Calculated properties

GGA-PBEsol predicts that ε-HfH2 [I4/mmm] has a B_0 of 157 GPa.

GGA-PBE predicts that Fe2 Ni1 P6 [No. 58] has a B_0 of 164 GPa.

r²SCAN predicts that C3 Re4 W2 [No. 60] has a B_0 of 358 GPa.

r²SCAN gives Ta3Ge2 [P4/mbm] a B_0 of 204 GPa.

r²SCAN predicts that CuAu-ordered copper aluminium diselenide has a B_0 of 73 GPa. In experiments on CuAlSe2 (chalcopyrite, I-42d), the bulk modulus is 84 GPa.

r²SCAN predicts that B2 Gd1 Pt8 Sr1 [No. 191] has a B_0 of 190 GPa.

GGA-PBEsol gives delta′-niobium mononitride [No. 194] a B_0 of 343 GPa. Experiment gives NbN (hexagonal epsilon-NbN, P63/mmc) a bulk modulus of 373.3 GPa (ceramic, 300 K, ultrasonic interferometry).

r²SCAN predicts that NbMo [P21/m] has a B_0 of 222 GPa.